Simulation summary

Calculations on n-type carriers in Cu2C3N3H3I2 (Cmc21) with HSE06 + spin-orbit coupling yield a thermopower at 900 K for a doping level of 1e+18 cm⁻³ of -760 μV/K, a thermopower at 900 K for a doping level of 1e+19 cm⁻³ of -562 μV/K, a thermopower at 900 K for a doping level of 1e+20 cm⁻³ of -363 μV/K and a thermopower at 900 K for a doping level of 1e+21 cm⁻³ of -166 μV/K.
Calculations on CaAu2F8 (P4/mcc) with r2SCAN yield a position of the strongest infrared absorption band of 578 cm⁻¹, an absolute infrared intensity of the most intense band of 662 km/mol, a total IR intensity of 2197 km/mol and a highest polar LO phonon frequency of 642 cm⁻¹.
Calculations on SrGaSbO5 (C2/c) with r2SCAN yield a F_vib(50 K) of 68 meV atom⁻¹, a F_vib(100 K) of 66 meV atom⁻¹, a F_vib(200 K) of 57 meV atom⁻¹, a F_vib(298 K) of 40 meV atom⁻¹, a F_vib(600 K) of -47 meV atom⁻¹ and a F_vib(1000 K) of -218 meV atom⁻¹.
Calculations on VS3 (P21/m) with r2SCAN+rVV10 yield a bulk elastic modulus of 44 GPa.
Calculations on V5RhPd4 (P4/mmm) with r2SCAN yield a ρλ figure of merit along the worst transport axis of 18.4 ×10⁻¹⁶ Ω m².
Calculations on BaCuScS3 (Cmcm) with HSE06 yield a computed direct band gap of 1.99 eV and a computed band gap with SOC of 1.77 eV. In experiments on it, the optical gap is 2.06 eV (at an unstated temperature, by diffuse reflectance, on a powder) and the band gap is 2.06 eV (powder, diffuse reflection spectroscopy).
Calculations on Nb2CoIr9 (P4/mmm) with r2SCAN + spin-orbit coupling yield an orbital moment of Nb for c-axis magnetisation of -0.004 μB, an orbital moment of Co for c-axis magnetisation of 0.090 μB and a cobalt orbital moment m_orb for S ∥ a of 0.083 μB.
Calculations on C10H8BrS8 (C2/c) with r2SCAN+rVV10 yield an ε_1 at 633 nm of 4.0 and an ε_2 at 633 nm of 0.61.
Calculations on PdGaCrO6 (P42nm) (at 300 kelvin) with r2SCAN yield a κ_L along a in a single 100 nm grain of 9.3 W/mK, a b-axis lattice thermal conductivity of a single 100 nm grain of 9.3 W/mK and a lattice thermal conductivity along the c axis within a single 100 nm grain of 9.9 W/mK.
Calculations on the (100) YNiCuSi2 surface (I-4m2) (thickness t = 11.8 Å) with r2SCAN+rVV10 yield a surface formation energy of 2.09 J m⁻².
Calculations on Pd12In3Sn (P4/mmm) with r2SCAN yield a volume per atom of 16.0 Å³ per atom.
Calculations on ZrGeMoO6 (P42nm) with HSE06 yield a computed direct band gap of 1.81 eV.
With r2SCAN+SOC, we obtain for HgGaAsTe (Cm) a mean density of states in a window of roughly ±0.4 eV centred on E_F of 0.077 states/eV per atom.
Calculations on BaMg2FeH8 (P-3m1) with r2SCAN yield an E above hull of 0.0 meV atom⁻¹, an energy of cohesion of 2.84 eV atom⁻¹ and a ρ of 3.37 g/cm3.
Calculations on Cm3SbO7 (Cmcm) with r2SCAN shifted to the HSE06 gap yield a refractive index in the long-wavelength limit of 2.06, an ε_∞ of 4.26, a refractive index at a wavelength of 589 nm of 2.11, a long-wavelength refractive-index anisotropy of 0.009, a birefringence at 589 nm of 0.011 and a V-number of 33.
Calculations on CaCu10Ag (Pmmm) with r2SCAN yield a ρλ figure of merit along the worst transport axis of 15.3 ×10⁻¹⁶ Ω m².
Calculations on LaNiZnGe (R3m) with r2SCAN yield a basal-plane ρ_e-ph at 300 K of 39.24 μΩ cm, a 300 K lattice-scattering resistivity along c of 101.2 μΩ cm, an electron-phonon coupling constant λ of 0.785 and an electron mean free path λ (300 K) of 3.792 nm.
Calculations on ReTc (P-6m2) with r2SCAN yield a partial DOS of Re 5d states at E_F per eV and Re atom of 0.62 and a partial DOS of Tc 4d states at E_F per eV and Tc atom of 0.80.
With r2SCAN, we obtain for Hg2F5 (P-1) an occupation n_5d per Hg atom of 9.7, a Hg 5d-band center vs. VBM (occupied states) of -4.19 eV, an occupation n_2p per F atom of 5.6 and a F 2p-band center vs. VBM (occupied states) of -2.43 eV.
Calculations on Ga2Ge2O7 (C2/m) with r2SCAN yield a shear modulus G of 55.7 GPa, an elastic modulus of 151 GPa, a Poisson's ratio (μ) of 0.36, a ρ of 5.33 g/cm3, an inverse volume compressibility of 172 GPa and a universal anisotropy index A^U of 1.6.
Calculations on HfTa2C2 (Immm) with r2SCAN yield a volume per atom of 13.7 Å³ per atom.
Calculations on Nd4Sb3 (I-43d) with r2SCAN+rVV10 yield an average vibrational frequency of the neodymium atoms of 94 cm⁻¹ and an average vibrational frequency of the antimony atoms of 112 cm⁻¹.
Calculations on GaNbO4 (C2/m) (at 300 K) with r2SCAN yield a phonon frequency at 50% of cumulative κ_lat (grain size 100 nm) of 102 cm⁻¹ and a phonon frequency at 90% of cumulative κ_lat (grain size 100 nm) of 336 cm⁻¹.
Calculations on a film of Sb (0001) on S-terminated Ti2SC (0001) with r2SCAN+rVV10 yield an interlayer distance at the interface of 2.98 Å.